DFT results

| Crystal | Space group | Case | Theory | Average volume per atom [Å³/atom] | experiment |
|---|---|---|---|---|---|
| TiWO5 | Pmn21 | - | PET-OMat-S (machine-learned potential) | 13.6 | - |
| Cs3PoBr | P3m1 | - | r2SCAN+rVV10 | 53.5 | - |
| Ca2BN2(N3) | C2/m | - | r2SCAN meta-GGA | 15.3 | - |
| ordered ZrAs0.5P0.5 | R-3m | - | r2SCAN+rVV10 | 19.3 | - |
| ZrSnS4 | I-4 | - | PET-OMAD-S (machine-learned potential) | 28.3 | - |
| Sc2OsGa | Fm-3m | - | r2SCAN meta-GGA | 17.3 | - |
| Li2Ba2MoO6 | C2/m | no spin | r2SCAN meta-GGA | 13.2 | - |
| TlAlO2 | I-42d | - | HSE06 hybrid DFT | 15.3 | TlAlO2 (R-3m): volume = 14.90 Å³/atom (diffraction) |
| Sc2InC | P63/mmc | - | r2SCAN+rVV10 | 18.4 | - |
| AlB2-type zirconium diboride | P6/mmm | ε_biax = -1% in the (10-10) plane | r2SCAN meta-GGA | 10.1 | unstrained ZrB2 (P6/mmm): volume = 10.18 Å³/atom (diffraction) |
| ordered W0.75Mo0.25Se2 | P-6m2 | +3% [11-20] uniaxial strain | rev-vdW-DF2 | 20.9 | - |
| 1T-titanium diselenide | - | - | DFT-LDA | 20.1 | volume = 21.80 Å³/atom (diffraction) |
| CsK2OI | Cmcm | - | r2SCAN+rVV10 | 33.9 | - |
| LiBi2GaO4F2 | P2/c | - | HSE06 hybrid DFT | 13.4 | - |
| RhAlSi | Pnma | - | r2SCAN meta-GGA | 14.4 | - |
| Mg3Au | P63/mmc | - | DFT (PBEsol) | 19.8 | volume = 19.72 Å³/atom (diffraction) |
| CsNp2O7 | P4/nmm | - | r2SCAN meta-GGA | 18.5 | - |
| ZrCu3Hg5 | I4mm | - | r2SCAN+rVV10 | 17.6 | - |
| BaPd2SbAs | I4mm | - | r2SCAN+rVV10 | 22.7 | - |
| SrCu | Cmcm | - | DFT (PBEsol) | 27.0 | - |
| aluminum (Al) | Fm-3m | +2% [001] uniaxial strain | DFT (PBEsol) | 16.3 | unstrained Al (Fm-3m): volume = 16.60 Å³/atom (diffraction) |
| ZnAl2GeN4 | Pc | - | r2SCAN+rVV10 | 10.8 | - |
| KBBF (KBe2(BO3)F2) | R-3c | - | r2SCAN meta-GGA | 11.6 | volume = 11.75 Å³/atom (291 K, diffraction) |
| GaSbSeTe2 | Imm2 | +1.5% uniaxial strain along [001] | DFT (PBEsol) | 26.7 | - |
| antiperovskite Ni3CdC | Pm-3m | - | DFT (PBEsol) | 11.0 | - |
| GdPd2Ga3 | P6/mmm | - | r2SCAN meta-GGA | 17.4 | - |
| palladium diarsenide (PdAs2) | P-1 | - | r2SCAN+rVV10 | 19.2 | PdAs2 (Pa-3): volume = 17.81 Å³/atom (diffraction) |
| SrLaPt2Sb2 | P-6m2 | - | DFT (PBEsol) | 25.5 | - |
| Ag2ScInS4 | R-3m | - | r2SCAN+rVV10 | 19.4 | - |
| TiO2 | I4/mmm | - | HSE06 hybrid DFT | 17.3 | TiO2 (P42/mnm): volume = 10.41 Å³/atom (diffraction) |
| face-centered cubic lead | - | - | r2SCAN meta-GGA | 31.0 | volume = 30.33 Å³/atom (diffraction) |
| InAlS3 | Cc | - | r2SCAN meta-GGA | 23.7 | - |